Computed values

monoclinic Ge$_2$SiAs$_3$ in C2/m, #12, at 300 K
functional: r2SCAN+rVV10
median mean free path Λ of thermal energy carriers: 120 nm
median group velocity of heat-carrying phonons: 2.2 km s⁻¹
κ-weighted median phonon relaxation time: 47 ps

orthorhombic La$_2$Ir$_2$Au in Immm, #71
functional: DFT-r2SCAN
real part of the dielectric constant at a wavelength of 633 nm: 3.1
imaginary part of the dielectric constant at a wavelength of 633 nm: 15

hexagonal bismuth(III) phosphate in P3$_1$21, #152
functional: DFT-r2SCAN
m$_e$*: 1.20 mₑ

tetragonal Ho$_2$Fe$_3$Si$_5$ in P4/mnc, #128
functional: DFT-r2SCAN
shortest Fe–Si distance: 2.30 Å
shortest Ho–Si distance: 2.74 Å

half-Heusler NbRuSb, (110) slab, NbRuSb-terminated, with NbRuSb beneath, from the bulk band edges
functional: DFT-HSE06
surface EA: 3.5 eV

CsRbInBiI6 in R3
functional: DFT-HSE06
remark: doubtful
E$_{mix}$ (ref. Cs$_2$InBiI$_6$ and Rb$_2$InBiI$_6$, both R3): 1.933 meV per atom

monoclinic K$_2$SrCd$_2$Se$_4$ in C2/m, #12
functional: r2SCAN+rVV10
distance to the convex hull: 18 meV per atom
cohesive energy E$_c$: 3.26 eV per atom
calculated density: 4.38 g/cm³

triclinic C$_{22}$H$_{22}$N$_4$NiO$_4$ in P$\bar{1}$, #2
functional: r2SCAN+rVV10
effective density of states for holes at room temperature: 6.9e+20 cm⁻³
VB1–VB2 splitting in the spin channel of the VBM: 0.37 eV
energy offset to the valence-band maximum of the other spin channel: 0.34 eV

tetragonal SrRu$_2$P$_2$ in I4/mmm, #139, (001) slab, terminated by a half layer of Sr, with P beneath
functional: DFT-r2SCAN
isotropic part of the surface stress tensor (positive for tension): 1.0 N/m

tetragonal Hf$_2$NiRhCu$_2$Al$_2$ in P$\bar{4}$m2, #115
functional: DFT-r2SCAN
ε$_2$ at 0.5 eV excluding the intraband (Drude) term: 19
ε$_2$ at 0.75 eV excluding the intraband (Drude) term: 30
ε$_2$ at 1 eV excluding the intraband (Drude) term: 41
ε$_2$ at 1.25 eV excluding the intraband (Drude) term: 32
ε$_2$ at 1.5 eV excluding the intraband (Drude) term: 21
ε$_2$ at 2 eV excluding the intraband (Drude) term: 11

rhombohedral CaCdAsH in R$\bar{3}$m, #166
functional: DFT-r2SCAN
per-atom electron population of the occupied Cd(4d) states: 10
occupied Cd 4d band centre relative to the VBM: -8.87 eV
per-atom electron population of the occupied As(4s) states: 1.8
occupied As 4s band centre relative to the VBM: -10.55 eV
per-atom electron population of the occupied As(4p) states: 4.9
occupied As 4p band centre relative to the VBM: -2.08 eV

Al$_{0.7}$Hf$_{0.22}$Si$_{0.08}$O$_{0.93}$N$_{0.48}$ glass
functional: r2SCAN+rVV10
remark: a learned potential made the glass
minimum thermal conductivity κ$_{min}$ at room temperature from the Cahill model: 1.3 W m-1 K-1
high-T Cahill-Watson-Pohl minimum thermal conductivity: 1.5 W m-1 K-1
speed of sound (longitudinal): 6.70 km s⁻¹
transverse speed of sound: 3.64 km s⁻¹

cubic zinc telluride (100) deposited on cubic germanium telluride (100), lattice match 2
functional: r2SCAN+rVV10
work of separation (WoS): 0.568 J m-2
shortest nearest-neighbor distance across the interface: 2.92 Å
interfacial dipole: 0.276 eV

monoclinic Ti$_2$Rh$_2$SbAs in Pm, #6, vacancy on the Ti sublattice ($\mathrm{V_{Ti}}$), site 1b at 0.63 0.5 0.88
functional: DFT-HSE06
remark: further charges may be stable
(2+/+) CTL above the VBM: 0.30 eV
(2+/+) CTL below the CBM: 1.19 eV
(+/0) CTL above the VBM: 0.36 eV
(+/0) CTL below the CBM: 1.13 eV
(0/2−) CTL above the VBM: 0.43 eV
(0/2−) CTL below the CBM: 1.07 eV

InAl2N3 in Cmc21
functional: DFT-r2SCAN
transverse elastic wave velocity in the polycrystal: 4.603 km s⁻¹
Θ$_D$ (elastic): 668.3 K

monoclinic C$_{13}$H$_8$Cl$_2$O in C2/c, #15
functional: r2SCAN+rVV10
distance to the convex hull: 220 meV per atom
cohesive energy E$_c$: 5.27 eV per atom
calculated density: 1.60 g/cm³

Cs5H2F3 in C2/m
functional: r2SCAN+rVV10
m*$_{DOS}$ (electrons): 1.1 mₑ
effective density of states in the conduction band at room temperature: 2.8e+19 cm⁻³
spacing of the two lowest CBs: 0.25 eV
effective mass of a hole (m*$_h$): 5.5 mₑ
hole DOS effective mass: 7.3 mₑ
effective density of states for holes at room temperature: 4.9e+20 cm⁻³

Ba2MgSeO6 in Fm-3m
functional: DFT-r2SCAN
phonon cutoff frequency: 669 cm^-1
mean vibrational frequency: 326 cm^-1
Debye temperature from the mean lattice vibrational frequency: 626 K
largest phonon band gap: 51 cm^-1
zero-point energy: 60.7 meV per atom
specific heat c$_v$ at 298 K: 0.419 kJ/(kg K)

tetragonal aluminum thiophosphate in P$\bar{4}$2c, #112, holes in the valence band
functional: r2SCAN + spin-orbit coupling
Seebeck coefficient at 600 K and a carrier concentration of 1e+18 cm⁻³: 690 uV/K
Seebeck coefficient at 600 K and a carrier concentration of 1e+19 cm⁻³: 492 uV/K
Seebeck coefficient at 600 K and a carrier concentration of 1e+20 cm⁻³: 300 uV/K
Seebeck coefficient at 600 K and a carrier concentration of 1e+21 cm⁻³: 132 uV/K

tetragonal Pb$_2$SeTe in P4/nmm, #129
functional: DFT-PBEsol
calculated minimum direct energy gap: 0.264 eV
measured: PbSe0.5Te0.5 (alloy, Fm-3m): band gap = 0.3 eV (300 K, optical gap)

BaAgTeF in P4/nmm
functional: AFQMC on cohesion (with the RPA's size correction)
AFQMC cohesive energy: 4.16 eV per atom
proportion of the cohesion energy arising from correlation effects: 34 %

orthorhombic BaCaTaN$_3$ in Cmcm, #63, electrons in the conduction band
functional: HSE06 + spin-orbit coupling
Seebeck coefficient at room temperature and a carrier concentration of 1e+18 cm⁻³: -443 uV/K
Seebeck coefficient at room temperature and a carrier concentration of 1e+19 cm⁻³: -257 uV/K
Seebeck coefficient at room temperature and a carrier concentration of 1e+20 cm⁻³: -111 uV/K
Seebeck coefficient at room temperature and a carrier concentration of 1e+21 cm⁻³: -38 uV/K

monoclinic Ba$_3$CuPtO$_6$ in C2/c, #15
functional: r2SCAN and HSE06
highest LO frequency of the IR-active modes: 599 cm^-1

orthorhombic Ca$_3$SiO in Imma, #74, -4.5% biaxial strain in the (010) plane
functional: GAM
atomic volume: 20 Å3/atom
measured: unstrained Ca3SiO (Pnma): volume = 20.98 Å³/atom (diffraction)